Fe2Co3Ni4 (C2/m)
functional: r²SCAN
energy above the hull (EAH): 68 meV/atom
cohesive energy per atom: 4.73 eV per atom
D(EF): 0.60 per eV per atom
unrenormalized Sommerfeld coefficient γ0: 12.78 mJ/(mol K²)
ρ_calc: 8.84 g cm⁻³

monoclinic Au₅Ag₂Sr₄ (P2/m, monoclinic)
functional: r²SCAN
energy above the hull (EAH): 57 meV/atom
cohesive energy per atom: 3.35 eV per atom
D(EF): 0.32 per eV per atom
unrenormalized Sommerfeld coefficient γ0: 8.4 mJ/(mol K²)
ρ_calc: 8.82 g cm⁻³
DFT+SOC formation energy: -0.612 eV per atom

rhombohedral Zn₁₂AuCu₆ (R-3, rhombohedral)
functional: r²SCAN
energy above the hull (EAH): 49 meV/atom
cohesive energy per atom: 2.43 eV per atom
D(EF): 0.23 per eV per atom
unrenormalized Sommerfeld coefficient γ0: 10.3 mJ/(mol K²)
ρ_calc: 9.06 g cm⁻³
DFT+SOC formation energy: -0.091 eV per atom

trigonal CrTaN (P31m, trigonal)
functional: PBEsol+DMFT
coefficient of the T-linear term in the electronic heat capacity: 6.519 mJ/(mol K²)

cubic Tl₃Tm (Pm-3m, cubic)
functional: r²SCAN
Cv (T = 50 K): 74.4 J/(mol K)
Cv (T = 100 K): 92.0 J/(mol K)
Cv (T = 200 K): 97.6 J/(mol K)
Cv (T = 298 K): 98.8 J/(mol K)
Cv (T = 600 K): 99.6 J/(mol K)
Cv (T = 1000 K): 99.6 J/(mol K)

tetragonal Zn₄AgCu₃ (P4/mmm, tetragonal)
functional: r²SCAN
energy above the hull (EAH): 41 meV/atom
cohesive energy per atom: 2.62 eV per atom
D(EF): 0.24 per eV per atom
unrenormalized Sommerfeld coefficient γ0: 4.48 mJ/(mol K²)
ρ_calc: 8.78 g cm⁻³

rhombohedral Mn₃MgO₇ (R-3, rhombohedral)
functional: r2SCAN+U
vibrational entropy at 50 K: 6 J/(mol K)
vibrational entropy at 100 K: 25 J/(mol K)
vibrational entropy at 200 K: 85 J/(mol K)
vibrational entropy at 298 K: 150 J/(mol K)
vibrational entropy at 600 K: 306 J/(mol K)
vibrational entropy at 1000 K: 437 J/(mol K)

tetragonal Cd₄OF₆ (P4₂/nmc, tetragonal)
functional: r2SCAN, harmonic, at constant volume
harmonic heat capacity at 298 K by r2SCAN: 243 J/(mol K)

orthorhombic MnCu₃O₆ (Cmmm, orthorhombic)
functional: r2SCAN+U
energy above the hull (EAH): 162 meV/atom
D(EF): 0.19 per eV per atom
unrenormalized Sommerfeld coefficient γ0: 4.5 mJ/(mol K²)
ρ_calc: 5.72 g cm⁻³

cubic AlSc₇ (Fm-3m, cubic)
functional: r²SCAN
energy above the hull (EAH): 110 meV/atom
cohesive energy per atom: 4.01 eV per atom
D(EF): 0.85 per eV per atom
unrenormalized Sommerfeld coefficient γ0: 16.00 mJ/(mol K²)
ρ_calc: 3.02 g cm⁻³

tetragonal AlAgMg₁₄ (P4/mmm, tetragonal)
functional: r²SCAN
energy above the hull (EAH): 36 meV/atom
cohesive energy per atom: 1.90 eV per atom
D(EF): 0.37 per eV per atom
unrenormalized Sommerfeld coefficient γ0: 14.1 mJ/(mol K²)
ρ_calc: 2.30 g cm⁻³

monoclinic K₂Cd(SeCN)₄·2H₂O (C2/c, monoclinic)
functional: r2SCAN+rVV10
Cv (T = 50 K): 145 J/(mol K)
Cv (T = 100 K): 237 J/(mol K)
Cv (T = 200 K): 330 J/(mol K)
Cv (T = 298 K): 374 J/(mol K)
Cv (T = 600 K): 430 J/(mol K)
Cv (T = 1000 K): 464 J/(mol K)

tetragonal In₃Pt₁₂Mo (P4/mmm, tetragonal)
functional: r²SCAN
energy above the hull (EAH): 0.0 meV/atom
cohesive energy per atom: 5.47 eV per atom
D(EF): 0.55 per eV per atom
unrenormalized Sommerfeld coefficient γ0: 20.6 mJ/(mol K²)
ρ_calc: 18.1 g cm⁻³
DFT+SOC formation energy: -0.383 eV per atom

monoclinic RhCu₂Se₂S (C2/m, monoclinic)
functional: r²SCAN
energy above the hull (EAH): 107 meV/atom
cohesive energy per atom: 3.83 eV per atom
D(EF): 0.51 per eV per atom
unrenormalized Sommerfeld coefficient γ0: 7.20 mJ/(mol K²)
ρ_calc: 6.35 g cm⁻³

cubic uranium dodecaboride (UB12) (Fm-3m, cubic)
functional: r²SCAN
energy above the hull (EAH): 0.0 meV/atom
cohesive energy per atom: 6.41 eV per atom
D(EF): 0.24 per eV per atom
unrenormalized Sommerfeld coefficient γ0: 7.4 mJ/(mol K²)
ρ_calc: 5.91 g cm⁻³
DFT+SOC formation energy: -0.287 eV per atom
experimental value: Sommerfeld coefficient = 20 mJ/(mol K²) (cubic UB12 type), density = 5.85 g/cm³ (cubic, theoretical (X-ray) density), formation enthalpy = -103.5 kcal/mol (298 K)

HfTaTc2 (Fm-3m)
functional: r²SCAN
energy above the hull (EAH): 6 meV/atom
cohesive energy per atom: 7.27 eV per atom
D(EF): 0.78 per eV per atom
unrenormalized Sommerfeld coefficient γ0: 7.36 mJ/(mol K²)
ρ_calc: 13.98 g cm⁻³
DFT+SOC formation energy: -0.565 eV per atom

orthorhombic RuZn₃O₅ (Pmm2, orthorhombic)
functional: PET-OMat, harmonic, at constant volume, on a structure that the potential relaxed and DFT didn't
lattice specific heat Cv at 298 K (harmonic phonons, ML potential): 177.3 J/(mol K)

monoclinic SnNiRbS₃ (P2₁/m, monoclinic)
functional: r2SCAN+rVV10
energy above the hull (EAH): 66 meV/atom
cohesive energy per atom: 3.82 eV per atom
D(EF): 0.14 per eV per atom
unrenormalized Sommerfeld coefficient γ0: 1.92 mJ/(mol K²)
ρ_calc: 4.11 g cm⁻³
DFT+SOC formation energy: -0.749 eV per atom

monoclinic MgSb₂S₄ (C2/m, monoclinic)
functional: r2SCAN+rVV10
vibrational entropy at 50 K: 26.6 J/(mol K)
vibrational entropy at 100 K: 74.9 J/(mol K)
vibrational entropy at 200 K: 160.3 J/(mol K)
vibrational entropy at 298 K: 221.9 J/(mol K)
vibrational entropy at 600 K: 338.1 J/(mol K)
vibrational entropy at 1000 K: 426.3 J/(mol K)

tetragonal gadolinium vanadate (GdVO4) (I4₁/amd, tetragonal)
functional: r²SCAN
bulk modulus K at T = 0 K: 130 GPa
bulk modulus K at room temperature: 129 GPa
Cp(300 K): 112.2 J/(mol K)
heat capacity per unit mass at room temperature: 0.413 J/g·K
experimental value: bulk modulus = 114.6 GPa (powder, ultrasonic measurements); GdVO4 (zircon type, I41/amd): heat capacity = 136.27 J/(mol K) (single crystal, 330 K, Nd-doped)

amorphous 59.5SiO₂–13.1B₂O₃–21.4ZnO–6Al₂O₃ (mol%)
functional: r2SCAN+rVV10
remark: a learned potential made the glass; the cells have voids
S_vib(300 K): 1.86 k_B per atom
ZPE: 102 meV/atom

monoclinic Al₃AgY₃ (C2/m, monoclinic)
functional: r²SCAN
energy above the hull (EAH): 20 meV/atom
cohesive energy per atom: 4.17 eV per atom
D(EF): 0.60 per eV per atom
unrenormalized Sommerfeld coefficient γ0: 9.80 mJ/(mol K²)
ρ_calc: 4.55 g cm⁻³

SrMg2Pd3 (P6/mmm)
functional: r²SCAN
energy above the hull (EAH): 74 meV/atom
cohesive energy per atom: 3.53 eV per atom
D(EF): 0.33 per eV per atom
unrenormalized Sommerfeld coefficient γ0: 4.68 mJ/(mol K²)
ρ_calc: 6.32 g cm⁻³

tetragonal Ga₂PdHf₂ (P4/mbm, tetragonal)
functional: r²SCAN
cohesive energy per atom: 5.19 eV per atom
D(EF): 0.36 per eV per atom
unrenormalized Sommerfeld coefficient γ0: 4.20 mJ/(mol K²)
ρ_calc: 11.46 g cm⁻³
DFT+SOC formation energy: -0.691 eV per atom